{"formula": "MgGa2SiN4", "sg": "I-42m", "case": "at 6 GPa", "xc": "PBEsol", "volume [Å³ per atom]": 10.6}
{"formula": "Ge3Te2Se", "sg": "P3m1", "xc": "r²SCAN+rVV10", "volume [Å³ per atom]": 25.6}
{"formula": "Mg6S5Se", "sg": "C2/m", "xc": "r2SCAN", "volume [Å³ per atom]": 18.1}
{"formula": "In3AlSe4", "sg": "P1", "xc": "HSE06+D3", "volume [Å³ per atom]": 28.8}
{"formula": "Mg2PbGeBi4", "sg": "I-4", "xc": "SCAN+rVV10", "volume [Å³ per atom]": 35.8}
{"formula": "PdMn3C", "sg": "Pm-3m", "xc": "MACE-MPA-0 (machine-learned potential)", "remark": "not the ground state", "volume [Å³ per atom]": 12.0}
{"formula": "NiGe2", "sg": "Fm-3m", "xc": "r2SCAN", "volume [Å³ per atom]": 15.3}
{"formula": "Ca2SiO4", "sg": "C2", "xc": "r2SCAN", "volume [Å³ per atom]": 13.0, "expt.": "Ca2SiO4 (P21/c): volume 12.32 Å³/atom (diffraction)"}
{"formula": "Ni6TmSi4", "sg": "P-6m2", "xc": "r2SCAN", "volume [Å³ per atom]": 12.3}
{"formula": "SbAsTeSe2", "sg": "Cm", "xc": "LDA", "volume [Å³ per atom]": 26.0}
{"formula": "InPd3Ca2", "sg": "R-3m", "xc": "PBEsol", "volume [Å³ per atom]": 19.7}
{"formula": "CoTi4Se8", "sg": "C2/m", "xc": "r2SCAN", "volume [Å³ per atom]": 20.5}
{"formula": "ZrAg2In4", "sg": "P4/mmm", "xc": "OFR2", "volume [Å³ per atom]": 21.5}
{"formula": "Hg4ZnSe2Te3", "sg": "Cm", "xc": "PET-MAD-S 1.6 (machine-learned potential)", "volume [Å³ per atom]": 31.5}
{"formula": "Ag2MgSiS4", "sg": "I-42m", "xc": "r²SCAN+D3(BJ)", "volume [Å³ per atom]": 21.3}
{"formula": "AcCsOSe", "sg": "R3m", "xc": "r2SCAN", "volume [Å³ per atom]": 30.5}
{"formula": "Mo2V2Ni6O17", "sg": "R32", "xc": "r²SCAN+U+rVV10", "volume [Å³ per atom]": 11.1}
{"formula": "GaHgIr2", "sg": "Fm-3m", "xc": "PBEsol", "volume [Å³ per atom]": 15.4}
{"formula": "CaAc3Mn4O12", "sg": "Amm2", "xc": "r²SCAN+U", "volume [Å³ per atom]": 12.1}
{"formula": "gamma-Ni2SiO4", "xc": "LDA", "volume [Å³ per atom]": 8.9, "expt.": "volume 9.30 Å³/atom (296 K, diffraction)"}
{"formula": "Ni4CaSb2", "sg": "I4/mcm", "xc": "r2SCAN", "volume [Å³ per atom]": 16.2}
{"formula": "Zn4BeMgS6", "sg": "Cm", "case": "-1% [100] uniaxial strain", "xc": "r2SCAN", "volume [Å³ per atom]": 19.0}
{"formula": "Cu3Zr", "sg": "Fm-3m", "xc": "r2SCAN", "volume [Å³ per atom]": 14.2}
{"formula": "C12H12N2S2", "sg": "P-1", "xc": "HSE06+D3", "volume [Å³ per atom]": 10.4}